According to DFT (r2SCAN), orthorhombic Zr3PdPt2ZnAl2 in Amm2 has a Zn quadrupolar coupling constant CQ (absolute value) of 5.59 MHz, a highest-frequency Zn NQR line of 1.53 MHz, a principal EFG component Vzz at the Al site of 0.75 ×10²¹ V/m², an Al quadrupolar asymmetry parameter ηQ of 0.62, an Al quadrupolar coupling constant CQ (absolute value) of 2.67 MHz and a highest-frequency Al NQR line of 0.753 MHz. According to r2SCAN+rVV10, In3SbSe6 in P21/m has a formation enthalpy of -0.53 eV per atom. At the DFT (r2SCAN) level, CaZr(BO3)2 in R-3 shows an electronic contribution to the dielectric constant from r2SCAN of 3.29. At the DFT (r2SCAN) level, Rh2IrS6 in C2/m shows a ⟨V_Bader⟩(Rh) of 14.0 Å³, a ⟨V_Bader⟩(Ir) of 15.5 Å³ and a ⟨V_Bader⟩(S) of 17.3 Å³. According to DFT (r2SCAN), YNi3Si3 in I4/mmm has a modulus of elasticity in shear of 80.2 GPa, a modulus of elasticity in tension of 207 GPa, a Poisson's ratio of 0.29, a D_calc of 6.11 g/cm³, a bulk modulus (K) of 163 GPa and a universal anisotropy index (5G_V/GR + KV/KR − 6) of 0.45. At the DFT (r2SCAN) level, orthorhombic HfNb2Mo in Immm shows a bulk modulus of 167 GPa. At the DFT (r2SCAN) level, tetragonal Sr2Pd4CuSn3 in P-4m2 shows an ε″ (interband, 0.5 eV) of 70, an ε″ (interband, 0.75 eV) of 47, an ε″ (interband, 1 eV) of 27, an ε″ (interband, 1.25 eV) of 18, an ε″ (interband, 1.5 eV) of 14 and an ε″ (interband, 2 eV) of 7.8. At the DFT-PBEsol level, orthorhombic ordered Cs0.25Rb0.5K0.25F in Imm2 (at the lattice parameters of CsRb2AgF4) (remark: without LO-TO splitting) shows a maximum zone-center phonon frequency (no LO-TO splitting) of 333 cm^-1. At the r2SCAN+U level, orthorhombic BaNdFe2O5 in Pmma shows a ⟨q_Bader⟩(Ba) of 1.57 e, a ⟨q_Bader⟩(Nd) of 2.20 e, a ⟨q_Bader⟩(Fe) of 1.57 e and a ⟨q_Bader⟩(O) of -1.38 e. According to hybrid DFT (HSE06), substitutional P paired with substitutional Al in cubic diamond (carbon) has an association energy (positive means attraction) for p-type limit, EF = Ev of -0.77 eV, an association energy (positive means attraction) for EF = Ev + Eg/2 of -0.60 eV, an association energy (positive means attraction) for n-type limit, EF = Ec of -1.05 eV and an association energy (positive means attraction) for neutral defects of 3.34 eV. At the r2SCAN+rVV10 level, monoclinic ZnBe2S3 in Cc shows a percentage of total facet area from the dominant form in the equilibrium morphology of 33 % and an ECS sphericity of 0.90. At the DFT (r2SCAN) level, orthorhombic BaAg2SnS4 in I222 (at T = 300 K) shows a median phonon mean free path for heat conduction of 19 nm, a median group velocity of heat-carrying phonons of 1.7 km/s and a median phonon lifetime (heat-carrying modes) of 9.3 ps. At the r2SCAN+rVV10 level, monoclinic La4MnSe7 in Cm shows a C44 of 23.0 GPa, a C55 of 18.1 GPa, a C66 of 35.7 GPa, a C15 of -3.3 GPa, a C25 of 1.6 GPa and a C35 of 7.8 GPa. According to r2SCAN+rVV10, La8Ir3AsTe4 in R-3m has a total ms (with SOC) of 0.73 μB per formula unit. At the DFT (r2SCAN) level, orthorhombic MgP2 in Pna21 shows a bulk modulus of 59 GPa. According to DFT (r2SCAN), dilute-limit Bi incorporation in L10 platinum manganese (remark: it replaces Mn) has a dissolution enthalpy under solute-saturated conditions of 2.42 eV and a ΔV of 14.7 Å³ per solute atom. According to r2SCAN with HSE06 band edges, a Pd2Si/AlP(001) stack (remark: this method failed a lab check: a barrier's change between two contacts on one III–V crystal; this method failed a lab check: a barrier's change between two nitrides or other such compounds on Si or Ge) has an n-type SBH of 0.821 eV and a p-type SBH of 1.44 eV. According to vdW-DF3-opt2, triclinic HgPF6Br in P1 has a conduction-band effective mass of 0.45 m₀. At the DFT (r2SCAN) level, cubic CaCu6O8 in Fm-3m (remark: the magnetic order is undecided) shows a largest site-resolved magnetic moment of 0.46 μB, a magnetization of 0.12 T, a spin polarization ratio at the Fermi energy (absolute value) of 42 % and an energetic preference for ferromagnetism over the lowest-lying alternative ordering of -10 meV per magnetic atom. According to DFT-PBEsol, tetragonal NiPt2Zn in P4/mmm has a lowest zone-centre optic mode frequency (negative when imaginary) of 107.9 cm^-1. At the DFT (r2SCAN) level, dilute O substituting for C in trigonal V6C5 in P3112 (remark: with a chemical potential of -1.06 eV for the replaced atom) shows a solution enthalpy referenced to the pure solute element of -3.22 eV. According to r2SCAN + spin-orbit coupling, monoclinic SrPt4As6 in C2/c (remark: The undoped crystal's own electrons and holes change the coefficient by 10 μV/K or more up to 10¹⁹ per cm³ at 600 K and up to 10²⁰ at 900 K, and the second set's often at heavier doping and lower temperature too. Those values, of which some even have their sign reversed, hang on the gap, and on giving electrons and holes the same relaxation time. r2SCAN usually makes a gap too narrow. HSE06 gives these bands a gap of 0.49 eV) has a Seebeck coefficient at zero doping and 300 K with 1/τ(E) ∝ DOS(E) of -348 μV K⁻¹, a Seebeck coefficient at zero doping and 600 K with 1/τ(E) ∝ DOS(E) of -243 μV K⁻¹ and a Seebeck coefficient at zero doping and 900 K with 1/τ(E) ∝ DOS(E) of -194 μV K⁻¹. According to DFT (r2SCAN), tetragonal MnNiCu2 in I-4m2 has a CIE 1976 lightness of 79, a CIE a* of -1, a yellowness (b*) of 3 and a chroma (C*ab) of 3. According to DFT (r2SCAN), orthorhombic LiUTiS4 in Imma has a ρλ along the worst axis of 137 ×10⁻¹⁶ Ω m² and a degree of spin polarization of the current of 100 %. According to DFT (r2SCAN), orthorhombic silicon diarsenide in Pbam has a cell volume per atom of 24.7 Å³/atom. Experiment gives SiAs2 (Pa-3) a volume of 18.21 Å³/atom (diffraction). According to r2SCAN+U, a (110)-oriented tetragonal MgFeAlO4 surface in P4122 (half a plane of Mg termination above FeAlO3, from the bulk band edges) has an E_vac − E_VBM of 6.02 eV. According to DFT (r2SCAN), orthorhombic Ba2CaCrN4 in Pmmn has a conduction-band effective mass of 0.99 m₀. According to r2SCAN+U, tetragonal TiTaO4 in I41md has a Ti spin moment magnitude (with SOC) of 0.68 μB. According to DFT (r2SCAN), tetragonal RaIr2As2 in I4/mmm has an electronic density of states N(EF) with SO coupling of 0.54 per eV per atom. At the PET-OMat-S (machine-learned potential) level, hexagonal ScNiAl in P-62m shows a cell volume per atom of 15.9 Å³/atom. According to DFT (r2SCAN), monoclinic AgPdO(AsO4) in C2/c has a ρλ along the worst axis of 702 ×10⁻¹⁶ Ω m². According to r2SCAN+rVV10 with dielectric-dependent hybrid r2SCAN band edges, F-43m BeS(111)A on F-43m BAs(111)B, fit 4 (remark: not checked against measurements) has a valence-band offset (BeS minus BAs) of -2.39 eV.